First-principles data

[r²SCAN+rVV10] Ag3SbTe3 in R-3: phonon entropy S_ph(50 K) = 82.6 J/(mol K), phonon entropy S_ph(100 K) = 174.3 J/(mol K), phonon entropy S_ph(200 K) = 286.3 J/(mol K), phonon entropy S_ph(298 K) = 354.2 J/(mol K), phonon entropy S_ph(600 K) = 475.3 J/(mol K), phonon entropy S_ph(1000 K) = 564.2 J/(mol K)
[PBEsol+DMFT] tetragonal V2Pb3O7 in I4/mmm: Sommerfeld constant = 20.38 mJ/(mol K²)
[r²SCAN] ScIrZn2 in Pmmn: hull distance = 77 meV per atom, cohesive energy = 4.12 eV/atom, DOS at E_F = 0.44 per eV per atom, unrenormalised electronic heat capacity coefficient = 4.12 mJ/(mol K²), calculated density = 10.02 g/cm^3, formation energy per atom including spin-orbit coupling = -0.584 eV/atom
[r²SCAN] FePd9Cu2 in P4/mmm: hull distance = 25 meV per atom, cohesive energy = 4.20 eV/atom, DOS at E_F = 0.91 per eV per atom, unrenormalised electronic heat capacity coefficient = 25.7 mJ/(mol K²), calculated density = 11.09 g/cm^3
[r²SCAN] orthorhombic CuCaSrGeSi2 in Fmmm: hull distance = 14 meV per atom, cohesive energy = 4.07 eV/atom, DOS at E_F = 0.13 per eV per atom, unrenormalised electronic heat capacity coefficient = 1.80 mJ/(mol K²), calculated density = 4.05 g/cm^3
[PBEsol+DMFT] HfCoSi in P4/nmm, (100) surface, 7.4 Å film: Sommerfeld constant = 7.494 mJ/(mol K²)
[r²SCAN+rVV10] monoclinic BiTeSe in C2/m: isochoric heat capacity C_V at T = 50 K = 42.3 J/(mol K), isochoric heat capacity C_V at T = 100 K = 62.4 J/(mol K), isochoric heat capacity C_V at T = 200 K = 71.1 J/(mol K), isochoric heat capacity C_V at T = 298 K = 73.2 J/(mol K), isochoric heat capacity C_V at T = 600 K = 74.4 J/(mol K), isochoric heat capacity C_V at T = 1000 K = 74.7 J/(mol K)
[r²SCAN+U] Ba8V7O22 in C2/m: phonon entropy S_ph(50 K) = 92 J/(mol K), phonon entropy S_ph(100 K) = 285 J/(mol K), phonon entropy S_ph(200 K) = 636 J/(mol K), phonon entropy S_ph(298 K) = 906 J/(mol K), phonon entropy S_ph(600 K) = 1473 J/(mol K), phonon entropy S_ph(1000 K) = 1924 J/(mol K)
[r²SCAN] tetragonal Sn9InLa2 in P4/mmm: hull distance = 92 meV per atom, cohesive energy = 3.60 eV/atom, DOS at E_F = 0.44 per eV per atom, unrenormalised electronic heat capacity coefficient = 12.4 mJ/(mol K²), calculated density = 7.34 g/cm^3, formation energy per atom including spin-orbit coupling = -0.295 eV/atom
[r²SCAN] cubic Sn7Ca in Fm-3m: hull distance = 175 meV per atom, cohesive energy = 3.14 eV/atom, DOS at E_F = 0.36 per eV per atom, unrenormalised electronic heat capacity coefficient = 6.88 mJ/(mol K²), calculated density = 6.69 g/cm^3, formation energy per atom including spin-orbit coupling = -0.026 eV/atom
[r²SCAN] MgRhIrGe in F-43m: hull distance = 37 meV per atom, cohesive energy = 5.04 eV/atom, DOS at E_F = 0.38 per eV per atom, unrenormalised electronic heat capacity coefficient = 3.56 mJ/(mol K²), calculated density = 11.65 g/cm^3, formation energy per atom including spin-orbit coupling = -0.482 eV/atom
[PBEsol+DMFT] hexagonal PdZrSi in P-62m, (10-10) slab, 5.7 Å thick layer: Sommerfeld constant = 4.263 mJ/(mol K²)
[PBEsol+DMFT] AlB2-type vanadium diboride (VB2), cell parameters taken from MnB2: Sommerfeld constant = 2.934 mJ/(mol K²); vs observed: unstrained VB2 (P6/mmm): Sommerfeld coefficient 4.74 mJ/(mol K²)
[r²SCAN] cubic Laves phase Pt2Gd: hull distance = 17 meV per atom, cohesive energy = 6.27 eV/atom, DOS at E_F = 0.48 per eV per atom, unrenormalised electronic heat capacity coefficient = 3.39 mJ/(mol K²), calculated density = 16.08 g/cm^3, formation energy per atom including spin-orbit coupling = -1.130 eV/atom; vs observed: formation enthalpy -299.9 kJ/mol, or -1.036 eV/atom (powder, direct synthesis calorimetry)
[r²SCAN] orthorhombic Au2RhMg5 in Pbam: hull distance = 26 meV per atom, cohesive energy = 3.10 eV/atom, DOS at E_F = 0.28 per eV per atom, unrenormalised electronic heat capacity coefficient = 5.28 mJ/(mol K²), calculated density = 7.37 g/cm^3, formation energy per atom including spin-orbit coupling = -0.499 eV/atom
[r²SCAN] rhombohedral calcium fluorosilicate (CaSiF6) in R-3: isochoric heat capacity C_V at T = 50 K = 32.0 J/(mol K), isochoric heat capacity C_V at T = 100 K = 66.4 J/(mol K), isochoric heat capacity C_V at T = 200 K = 120.0 J/(mol K), isochoric heat capacity C_V at T = 298 K = 151.2 J/(mol K), isochoric heat capacity C_V at T = 600 K = 184.0 J/(mol K), isochoric heat capacity C_V at T = 1000 K = 193.6 J/(mol K)
[r²SCAN+rVV10] amorphous Sb43Se57 (remark: a learned potential made the glass): vibrational entropy at 300 K = 5.47 k_B per atom, ZPE = 21.2 meV per atom
[PBEsol+DMFT] cubic PdPtScY in F-43m: Sommerfeld constant = 5.760 mJ/(mol K²)
[r²SCAN+U] monoclinic VNbO4 in P2/c: isochoric heat capacity C_V at T = 50 K = 9.6 J/(mol K), isochoric heat capacity C_V at T = 100 K = 36.6 J/(mol K), isochoric heat capacity C_V at T = 200 K = 85.2 J/(mol K), isochoric heat capacity C_V at T = 298 K = 111.6 J/(mol K), isochoric heat capacity C_V at T = 600 K = 138.0 J/(mol K), isochoric heat capacity C_V at T = 1000 K = 145.2 J/(mol K)
[r²SCAN] periclase (magnesium oxide) (MgO): average linear CTE at 300 K = 9.857 ×10⁻⁶ K⁻¹, macroscopic Grüneisen parameter at 300 K = 1.551, C_p(300 K) = 36.84 J/(mol K), 298.15 K entropy = 26.00 J/(mol K); vs observed: linear thermal expansion coefficient 13.5 10⁻⁶/K (mean value), Grüneisen parameter 1.54 (300 K, from measured expansion), heat capacity 37.15 J/(mol K) (periclase, 298 K), standard entropy 26.95 J/(mol K) (298 K, microcrystal)
[PBEsol+DMFT] Rh2Co3Ni in C2/m: Sommerfeld constant = 81.24 mJ/(mol K²)
[r²SCAN] trigonal Pd6BP in P-31c: hull distance = 35 meV per atom, cohesive energy = 4.63 eV/atom, DOS at E_F = 0.42 per eV per atom, unrenormalised electronic heat capacity coefficient = 8.00 mJ/(mol K²), calculated density = 9.79 g/cm^3
[r²SCAN] rhombohedral GaPd3Sc4 in R-3m: hull distance = 1 meV per atom, cohesive energy = 4.76 eV/atom, DOS at E_F = 0.52 per eV per atom, unrenormalised electronic heat capacity coefficient = 9.84 mJ/(mol K²), calculated density = 6.51 g/cm^3
[r²SCAN] monoclinic Al2Pd4La3 in C2/m: hull distance = 25 meV per atom, cohesive energy = 4.78 eV/atom, DOS at E_F = 0.64 per eV per atom, unrenormalised electronic heat capacity coefficient = 13.50 mJ/(mol K²), calculated density = 7.36 g/cm^3